## VAl [Pmma]
r2SCAN results
density: 4.585 g/cm³
mean distance to the nearest neighbour: 2.600 Å
lattice constant a: 4.393 Å
lattice constant b: 2.667 Å
lattice constant c: 4.816 Å
shortest distance from V to another atom: 2.557 Å

## Cr2(PO4)(P2O7) [C2/c]
r2SCAN+U results
magnetic moment: 0.31 μB/atom

## rhombohedral CuGd3O6 [R-3, #148]
r2SCAN+U results
formation energy: -2.94 eV/atom

## tetragonal VPrO4 [I41/amd, #141]
r2SCAN results
electron mass (in the ab plane): 1.2 m_e
electron mass (along c): 0.96 m_e

## orthorhombic Zr3N4
r2SCAN results
shear modulus: 97 GPa
Young's modulus: 251 GPa
observed: Zr3N4 (Pnma): Young's modulus 171.5 GPa (film, mean of five paired hardness and modulus readings)

## rhombohedral CaSrPo2 [R-3m, #166]
HSE06 results
calculated band gap: 2.12 eV

## tetragonal AlGa4Pd3Ca2 [P-4m2, #115]
r2SCAN results
absorption of a small sphere in water (400 to 700 nm): 32 μm²/μm³
absorption of a small sphere in water (700 to 1350 nm): 3.2 μm²/μm³

## orthorhombic Ga2Sc5Si [Fmmm, #69], neutral Ga antisite on the Sc site (14-fold site), 32-atom cell
PBEsol results
remark: doubtful: it relaxed to a cell whose proportions differ from the given one's by over 8%
density of states within about 0.4 eV of the Fermi level: 1.016 states/eV per atom

## orthorhombic KAl(CO3)(OH)2 [Cmcm, #63]
r2SCAN results
bulk over shear modulus: 3.16
longitudinal sound speed: 5.23 km/s
transverse sound speed: 2.47 km/s
mean sound speed: 2.78 km/s
Debye temperature: 377 K
minimum lattice thermal conductivity: 1.2 W/(m K)

## tetragonal InZn8 [I4/mmm, #139]
r2SCAN results
electrons per atom (filled shells, Zn 3d): 10
band centre from the Fermi level (filled shells, Zn 3d): -7.82 eV
electrons per atom (filled shells, In 5s): 1.6
band centre from the Fermi level (filled shells, In 5s): -6.07 eV
electrons per atom (filled shells, In 5p): 3.4
band centre from the Fermi level (filled shells, In 5p): -4.03 eV

## PbSeO4 [I41/amd]
r2SCAN+rVV10 results
calculated least direct gap: 3.99 eV
observed: PbSeO4 (P21/c): band gap 4.3 eV (powder, diffuse reflectance)

## monoclinic K3Cr4O16P [Cc, #9]
r2SCAN results
electrons per atom (filled shells, K 3p): 6.0
band centre from the valence band top (filled shells, K 3p): -10.45 eV
electrons per atom (filled shells, Cr 3d): 3.9
band centre from the valence band top (filled shells, Cr 3d): -3.35 eV
electrons per atom (filled shells, P 3p): 1.0
band centre from the valence band top (filled shells, P 3p): -5.98 eV

## a-Si0.35Al0.26Ca0.23B0.16O1.56
r2SCAN+rVV10 results
remark: a learned potential made the glass
density: 2.616 g/cm³
Young's modulus: 71.607 GPa
mean coordination of the cations: 4.464
mean bond length: 1.894 Å
formation energy: -3.076 eV/atom

## monoclinic Nb2AgTe4 [Pm, #6]
r2SCAN+rVV10 results
elastic constant (C11): 123 GPa
elastic constant (C12): 29.5 GPa
elastic constant (C13): 36.9 GPa
elastic constant (C22): 83.9 GPa
elastic constant (C23): 46.5 GPa
elastic constant (C33): 81.9 GPa

## trigonal AlZnGdGe2 [P3m1, #156]
r2SCAN results
remark: the magnetic order is undecided
largest atomic moment: 7.03 μB
magnetisation: 0.79 T
size of the spin polarisation at Fermi level: 61 %
lead of parallel spins over the best other order: -1 meV per magnetic atom

## trigonal In2SrH2 [P-3m1, #164]
PET-OMAD-S (machine-learned potential) results
remark: without LO-TO splitting
highest zone-center phonon: 1088 cm-1

## Sr2Au3Pb [R-3m]
HISS results
calculated band gap: 0.00 eV

## monoclinic Ga2MgBa2P4 [C2/m, #12], substitutional Si on the Ga site, in the growth that favours it most
r2SCAN with HSE06 band edges results
formation energy with Fermi level in mid gap: 0.18 eV

## monoclinic In5CuS8 [C2, #5], at 300 K
r2SCAN results
lattice thermal conductivity: 4.9 W/(m K)
isotopically pure lattice thermal conductivity: 4.9 W/(m K)
lattice thermal conductivity in 100 nm grains: 2.5 W/(m K)
lattice thermal diffusivity: 3.2 mm²/s
isochoric heat capacity: 1.52 MJ/(m³ K)
heat capacity weighted anharmonic linewidth percent of frequency: 1.5

## hexagonal PdGe [P63/mmc, #194]
AM05 results
remark: doubtful: it includes the strain energy of another functional's geometry
energy relative to the Pnma structure: 121.6 meV/atom

## BaAl2SiS6 [P1]
r2SCAN results
elastic constant (C11): 75.9 GPa
elastic constant (C12): 22.5 GPa
elastic constant (C13): 11.2 GPa
elastic constant (C22): 74.7 GPa
elastic constant (C23): 21.6 GPa
elastic constant (C33): 76.0 GPa

## CaMgGe2O6 [C2/c], N on O's site, site 8f at 0.14 0.03 0.01
r2SCAN with HSE06 band edges results
unpaired electrons (charge +3): 0.00
unpaired electrons (charge +1): 0.00
unpaired electrons (charge 0): 1
unpaired electrons (charge -1): 0.00

## tetragonal Sn2ZnCdAs4 [I-4, #82], at 300 K
r2SCAN+rVV10 results
lattice thermal conductivity within one 100 nm grain (a): 3.9 W/(m K)
lattice thermal conductivity within one 100 nm grain (b): 3.9 W/(m K)
lattice thermal conductivity within one 100 nm grain (c): 3.6 W/(m K)

## Ca2RhIr3P4 [P-4m2]
r2SCAN results
colour CIELAB (L*): 76
colour CIELAB (a*): 1
colour CIELAB (b*): 11
colour CIELAB (C*): 12

## orthorhombic Cd8Ca3 [Immm, #71]
r2SCAN results
volume: 24.9 Å³/atom

## V2CrCo3 [Cmmm]
r2SCAN results
largest spin moment within a sphere: 2.46 μB

## trigonal InGeSe3(0001) [P-31m, #162]
r2SCAN results
surface energy: 0.03 J/m2

## Zn3GaB6PO12 [R3m]
r2SCAN results
nearest neighbours (B–O): 1.46 Å
nearest neighbours (Ga–O): 1.91 Å
nearest neighbours (Zn–O): 1.98 Å
nearest neighbours (Zn–P): 2.23 Å

## trigonal Cu2CaS2 [P-3m1, #164], holes
r2SCAN + spin-orbit coupling results
Seebeck coefficient at 600 K (doping 1e+18 per cm³): 684 μV/K
Seebeck coefficient at 600 K (doping 1e+19 per cm³): 486 μV/K
Seebeck coefficient at 600 K (doping 1e+20 per cm³): 296 μV/K
Seebeck coefficient at 600 K (doping 1e+21 per cm³): 136 μV/K

## half-Heusler BiRhZr, +2% biaxial strain in the (001) plane, other dimensions held
r2SCAN results
lowest optical phonon at the zone centre (negative if imaginary): 144.6 cm⁻¹

## Rb4Mg3H10 [Cmce], Sr on Rb's site, site 8f at 0 0.04 0.36, in equilibrium with the phases into which the crystal would decompose
r2SCAN with HSE06 band edges results
remark: further charges may be stable
formation energy with Fermi level at valence band top (charge +1): -2.48 eV

## WPt2 [Immm]
PBEsol + spin-orbit coupling results
resistivity at 300 K: 16.0 μΩ cm